Computed values

## AgRuVO6 [C2/c]
r²SCAN results
principal EFG component Vzz at the V site: -4.05 ×10²¹ V/m²
ηQ(V): 0.44
absolute value of the nuclear quadrupole coupling constant of vanadium: 5.09 MHz
highest nuclear quadrupole resonance frequency of vanadium: 1.07 MHz

## Pb2(C2O4)Cl2 [C2/m]
r²SCAN results
average volume per atom: 16.5 Å³/atom

## CeMgSbN [P4/nmm]
r²SCAN results
r2SCAN-calculated gap in the absence of spin-orbit effects: 0.33 eV

## InAuTe₂ [P4̄m2, #115]
HSE06 results
calculated band gap: 0.00 eV

## SnMn₂S₆ [C2/m, #12]
r²SCAN+rVV10 results
abs(m_spin) on Mn (SOC): 3.04 μ_B

## Ti3N2 [Immm]
r²SCAN results
formation energy: -1.67 eV atom⁻¹

## Pt₃Ti₃Ge₂C [I4̄m2, #119]
PET-OMAD-S (machine-learned potential) results
C44: 33.19 GPa
polycrystalline Poisson's ratio ν (Hill average): 0.421
longitudinal sound speed in the polycrystalline material: 4.531 km/s
polycrystalline transverse sound velocity: 1.674 km/s
Debye temperature from elastic constants: 223.7 K

## TbFeO₃ (terbium orthoferrite) [Pnma, #62]
r²SCAN+U results
remark: 4f moments left out
spin contribution to the Fe magnetic moment: 3.94 μ_B
expt.: ordered moment = 4.8 μB (for Fe, 97 K)

## Cu₃VO₄ (copper(I) vanadate) [I4̄2m, #121], holes in the valence band
r²SCAN+SOC results
remark: The undoped crystal's own electrons and holes change the coefficient by 10 μV/K or more up to 10²⁰ per cm³ at 600 K and up to 10²⁰ at 900 K, and the second set's often at heavier doping and lower temperature too. Those values, of which some even have their sign reversed, hang on the gap, and on giving electrons and holes the same relaxation time. r2SCAN usually makes a gap too narrow. HSE06 gives these bands a gap of 1.79 eV
absolute Seebeck coefficient S(T = 900 K) at doping level N = 1e+18 cm⁻³: -209 uV/K
absolute Seebeck coefficient S(T = 900 K) at doping level N = 1e+19 cm⁻³: -196 uV/K
absolute Seebeck coefficient S(T = 900 K) at doping level N = 1e+20 cm⁻³: 80 uV/K
absolute Seebeck coefficient S(T = 900 K) at doping level N = 1e+21 cm⁻³: 243 uV/K

## Cu8Ga [I4/mmm]
SevenNet-0 (machine-learned potential) results
C44: 40.41 GPa
polycrystalline Poisson's ratio ν (Hill average): 0.394
longitudinal sound speed in the polycrystalline material: 4.373 km/s
polycrystalline transverse sound velocity: 1.826 km/s
Debye temperature from elastic constants: 267.4 K

## MoReS3Te [Pm]
LDA results
remark: doubtful: it includes the strain energy of another functional's geometry
formation energy: -0.58 eV atom⁻¹

## Bi₅VCa₄O₁₃ [Pm, #6]
PBE+U results
net magnetization: 0.09 μB per atom

## GaAu₆Cu₅ [P2/m, #10]
r²SCAN results
elastic modulus c44: 47.6 GPa
elastic modulus c55: 6.9 GPa
elastic modulus c66: 51.1 GPa
elastic modulus c15: -5.8 GPa
elastic modulus c25: 1.1 GPa
elastic modulus c35: 4.9 GPa

## HgAg₂SiTe₄ [I4̄, #82]
r²SCAN results
formation energy: -0.14 eV atom⁻¹

## manganese aluminum boride MAB phase
MACE-MPA-0 (machine-learned potential) results
average volume per atom: 9.0 Å³/atom
expt.: volume = 9.35 Å³/atom (diffraction)

## Sn₂SiSe₆ [C2/c, #15]
r²SCAN+rVV10 results
largest eigenvalue of κ_lat (r2SCAN, phonon BTE, T = 300 K): 0.65 W/mK